CrF2 (P2_1/c)
functional: r2SCAN+U
volume: 13.1 Å³/atom
experiment: volume = 12.96 Å³/atom (diffraction)

ZnO, 12 GPa
functional: Tersoff (force field)
volume: 11.0 Å³/atom
experiment: ZnO (P63mc) at ambient pressure: volume = 11.90 Å³/atom (293 K, diffraction)

Nb4O5 (Cmmm)
functional: r²SCAN
volume: 12.3 Å³/atom
experiment: Nb4O5 (P42/nmc): volume = 11.83 Å³/atom (diffraction)

Ti4SiB (P4/nbm)
functional: r²SCAN
volume: 14.0 Å³/atom

fcc NbH2
functional: MS2
volume: 7.8 Å³/atom
experiment: volume = 7.92 Å³/atom (diffraction)

Sr2SiS4 (Fd-3m)
functional: r²SCAN
volume: 25.2 Å³/atom

La2Ge2Te (R-3m)
functional: GGA-PBEsol
volume: 27.0 Å³/atom

Li2TiF6 (P-31m)
functional: r²SCAN
volume: 10.1 Å³/atom
experiment: Li2TiF6 (P42/mnm): volume = 10.64 Å³/atom (diffraction)

NbS2 (P6_3/mmc), spin-restricted
functional: GGA-PBE
volume: 21.9 Å³/atom

ScAlCO (R-3m)
functional: r2SCAN+rVV10
volume: 11.6 Å³/atom
experiment: volume = 11.55 Å³/atom (293 K, diffraction)

NaBiO2 (C2/c)
functional: GGA-PBE
volume: 16.1 Å³/atom
experiment: volume = 15.60 Å³/atom (diffraction)

AlB2N2P (P3m1), -1% biaxial strain parallel to (0001)
functional: LDA
volume: 9.2 Å³/atom

CaAu2O4 (I41/a)
functional: r²SCAN
volume: 13.0 Å³/atom
experiment: volume = 12.86 Å³/atom (diffraction)

Pb2TeSe (P4/mmm)
functional: GFN1-xTB (tight binding)
volume: 28.2 Å³/atom

zircon-type LuVO4 (I41/amd)
functional: LDA
volume: 12.2 Å³/atom
experiment: volume = 12.80 Å³/atom (298 K, diffraction)

La9Sn3C2 (P-3m1)
functional: GGA-PBEsol
volume: 27.8 Å³/atom

MgSiN2 (P3m1)
functional: GGA-PBEsol
volume: 10.9 Å³/atom

Ag2B3 (P6_3/mmc)
functional: PET-OMat-S (machine-learned potential)
volume: 11.8 Å³/atom

Tl2CaSnS3 (R3m)
functional: r2SCAN+rVV10
volume: 26.5 Å³/atom

AuScS2 (R-3m)
functional: r2SCAN+rVV10
volume: 22.4 Å³/atom

β-HgS (F-43m)
functional: r²SCAN
volume: 26.0 Å³/atom
experiment: volume = 25.05 Å³/atom (diffraction)

CaHgPb2 (P4/mmm)
functional: r²SCAN
volume: 27.7 Å³/atom

SiC (P3m1), +1.5% biaxial strain in the (0001) plane
functional: PBE+D3(BJ)
volume: 10.9 Å³/atom
experiment: unstrained SiC (R3m): volume = 10.34 Å³/atom (diffraction)

Na5Hg3 (I4/mcm)
functional: GGA-PBE
volume: 29.5 Å³/atom